Zinc has a first ionization potential of 906 kJ/mol. Cm's first ionization potential is 578 kJ/mol. The measured first ionization potential of barium is 503 kJ/mol. The first ionization potential of cesium is 376 kJ/mol. The measured first ionization potential of astatine is 899 kJ/mol. For ytterbium, the first ionization potential is 603 kJ/mol.